Calculations on Ba3PuNb2O9 (P-3m1) with r2SCAN yield an E_above_hull of 17 meV atom⁻¹, a cohesive energy of the solid of 6.37 eV atom⁻¹, a total density of states (TDOS) at EF of 0.19 per eV per atom, a bare electronic specific heat coefficient γ of 6.6 mJ/(mol K²), a ρ_calc of 7.22 g/cc and an E_form (SOC) of -3.185 eV atom⁻¹.
With r2SCAN, we obtain for Zn2Au4CuY (R-3m, No. 166) an E_above_hull of 63 meV atom⁻¹, a cohesive energy of the solid of 3.50 eV atom⁻¹, a total density of states (TDOS) at EF of 0.37 per eV per atom, a bare electronic specific heat coefficient γ of 6.96 mJ/(mol K²), a ρ_calc of 12.56 g/cc and an E_form (SOC) of -0.429 eV atom⁻¹.
With PET-OMAD-S (machine-learned potential), we obtain for B2PBi (R3m) a 298.15 K entropy of 77.20 J/(mol K).
With r2SCAN+rVV10, we obtain for amorphous B56Si44 oxynitride with 6% N (remark: a learned potential made the glass) a S_vib(300 K) of 1.60 k_B per atom and a zero-point energy (ZPE) of 119 meV atom⁻¹.
Measurements on NiSi (Pnma) find a band gap of 0 eV (metallic, no gap) and a Sommerfeld coefficient of 1.73 mJ/(mol K²). Calculations on MnP-type nickel monosilicide with PBEsol+DMFT at 600 K with a fixed double counting, paramagnetic yield a paramagnetic DMFT band gap of 0.0 eV, a m*/m_DFT from DMFT of 1.13, a γ per formula unit (DMFT) of 1.2 mJ/(mol K²), a largest DMFT instantaneous on-site magnetic moment (z component) of 0.98 μB and a maximum persistent local magnetic moment along one axis in the paramagnetic state (DMFT) of 0.02 μB.
Calculations on PdMgSr (P-62m, No. 189) with r2SCAN yield an E_above_hull of 19 meV atom⁻¹, a cohesive energy of the solid of 3.05 eV atom⁻¹, a total density of states (TDOS) at EF of 0.36 per eV per atom, a bare electronic specific heat coefficient γ of 2.58 mJ/(mol K²) and a ρ_calc of 4.85 g/cc.
Calculations on IrCoLa2O6 (P21/c, No. 14) with r2SCAN+U yield a Cv (T = 50 K) of 39 J/(mol K), a Cv (T = 100 K) of 97 J/(mol K), a Cv (T = 200 K) of 172 J/(mol K), a Cv (T = 298 K) of 206 J/(mol K), a Cv (T = 600 K) of 237 J/(mol K) and a Cv (T = 1000 K) of 245 J/(mol K).
With r2SCAN+rVV10, we obtain for CrTeSe4 (C2/m) a vib. entropy (50 K) of 25.8 J/(mol K), a vib. entropy (100 K) of 79.2 J/(mol K), a vib. entropy (200 K) of 162.6 J/(mol K), a vib. entropy (298 K) of 218.4 J/(mol K), a vib. entropy (600 K) of 319.8 J/(mol K) and a vib. entropy (1000 K) of 396.0 J/(mol K).
With r2SCAN, we obtain for Sn2InZr (P4/mmm, No. 123) an E_above_hull of 103 meV atom⁻¹, a cohesive energy of the solid of 3.89 eV atom⁻¹, a total density of states (TDOS) at EF of 0.52 per eV per atom, a bare electronic specific heat coefficient γ of 4.96 mJ/(mol K²), a ρ_calc of 7.76 g/cc and an E_form (SOC) of -0.234 eV atom⁻¹.
With r2SCAN, we obtain for Cd2Hg (I4/mmm, No. 139) an E_above_hull of 0.0 meV atom⁻¹, a cohesive energy of the solid of 0.87 eV atom⁻¹, a total density of states (TDOS) at EF of 0.28 per eV per atom, a bare electronic specific heat coefficient γ of 2.01 mJ/(mol K²), a ρ_calc of 10.32 g/cc and an E_form (SOC) of -0.023 eV atom⁻¹.
Calculations on LaRhGe (P-6m2) with PBEsol+DMFT (remark: doubtful: differences from other cells or methods may come from unequal k-meshes, smearings or other settings) yield a Sommerfeld coefficient of 7.530 mJ/(mol K²).
With r2SCAN+DMFT at 600 K with a fixed double counting, we obtain for TiGa6 (I4/mmm) (double counting: fixed, bands: r2scan, kelvin: 600) a share of the density of states projected onto magnetic ions at the poorer gap edge in dynamical mean-field theory (0 if there is no gap or a wide band sets it) of 0.00 % and an electronic heat capacity coefficient by DMFT of 7.14 mJ/(mol K²).
With r2SCAN, we obtain for Au5Pt5Ba2 (Pmmm, No. 47) an E_above_hull of 0.0 meV atom⁻¹, a cohesive energy of the solid of 4.70 eV atom⁻¹, a total density of states (TDOS) at EF of 0.42 per eV per atom, a bare electronic specific heat coefficient γ of 11.8 mJ/(mol K²), a ρ_calc of 15 g/cc and an E_form (SOC) of -0.547 eV atom⁻¹.
Calculations on CaMg4 (Immm) with r2SCAN yield an E_above_hull of 64 meV atom⁻¹, a cohesive energy of the solid of 1.80 eV atom⁻¹, a total density of states (TDOS) at EF of 0.55 per eV per atom, a bare electronic specific heat coefficient γ of 6.45 mJ/(mol K²) and a ρ_calc of 1.73 g/cc.
Calculations on TaScNi2O6 (R3, No. 146) with r2SCAN+U yield a vib. entropy (50 K) of 8 J/(mol K), a vib. entropy (100 K) of 37 J/(mol K), a vib. entropy (200 K) of 114 J/(mol K), a vib. entropy (298 K) of 182 J/(mol K), a vib. entropy (600 K) of 333 J/(mol K) and a vib. entropy (1000 K) of 454 J/(mol K).
With r2SCAN+rVV10, we obtain for CrY6Te2 (P-62m, No. 189) an E_above_hull of 44 meV atom⁻¹, a cohesive energy of the solid of 4.54 eV atom⁻¹, a total density of states (TDOS) at EF of 0.62 per eV per atom, a bare electronic specific heat coefficient γ of 13.14 mJ/(mol K²), a ρ_calc of 5.59 g/cc and an E_form (SOC) of -0.670 eV atom⁻¹.
Calculations on Y3C (Immm) with r2SCAN+rVV10 yield an E_above_hull of 51 meV atom⁻¹, a cohesive energy of the solid of 5.46 eV atom⁻¹, a total density of states (TDOS) at EF of 0.65 per eV per atom, a bare electronic specific heat coefficient γ of 6.08 mJ/(mol K²) and a ρ_calc of 4.49 g/cc.
With r2SCAN+U, we obtain for V6Sr8O19 (C2, No. 5) a vib. entropy (50 K) of 43 J/(mol K), a vib. entropy (100 K) of 182 J/(mol K), a vib. entropy (200 K) of 478 J/(mol K), a vib. entropy (298 K) of 723 J/(mol K), a vib. entropy (600 K) of 1231 J/(mol K) and a vib. entropy (1000 K) of 1637 J/(mol K).
With r2SCAN, we obtain for LiCa2AlSi2 (Ibam) an E_above_hull of 0.0 meV atom⁻¹, a cohesive energy of the solid of 3.62 eV atom⁻¹, a total density of states (TDOS) at EF of 0.08 per eV per atom, a bare electronic specific heat coefficient γ of 1.08 mJ/(mol K²) and a ρ_calc of 2.22 g/cc.
Calculations on Dy2Cu(SO4)2(TeO3)2 (P-1) with r2SCAN yield a Cv (T = 50 K) of 76 J/(mol K), a Cv (T = 100 K) of 178 J/(mol K), a Cv (T = 200 K) of 298 J/(mol K), a Cv (T = 298 K) of 370 J/(mol K), a Cv (T = 600 K) of 466 J/(mol K) and a Cv (T = 1000 K) of 500 J/(mol K).
With r2SCAN, we obtain for Al3Zn3Zr2 (Pmmm, No. 47) an E_above_hull of 6 meV atom⁻¹, a cohesive energy of the solid of 3.81 eV atom⁻¹, a total density of states (TDOS) at EF of 0.28 per eV per atom, a bare electronic specific heat coefficient γ of 5.36 mJ/(mol K²) and a ρ_calc of 5.74 g/cc.
With r2SCAN, we obtain for PrRhGe3 (I4mm) an E_above_hull of 0.0 meV atom⁻¹, a total density of states (TDOS) at EF of 0.29 per eV per atom, a bare electronic specific heat coefficient γ of 3.45 mJ/(mol K²) and a ρ_calc of 7.82 g/cc.
With r2SCAN, harmonic, at constant volume, we obtain for ScPt5Si (P4/mmm) a r2SCAN harmonic phonon heat capacity at 298 K of 163.8 J/(mol K).
With r2SCAN, we obtain for AuPd2BaP (P4/nmm, No. 129) an E_above_hull of 25 meV atom⁻¹, a cohesive energy of the solid of 4.17 eV atom⁻¹, a total density of states (TDOS) at EF of 0.58 per eV per atom, a bare electronic specific heat coefficient γ of 6.80 mJ/(mol K²), a ρ_calc of 9.29 g/cc and an E_form (SOC) of -0.762 eV atom⁻¹.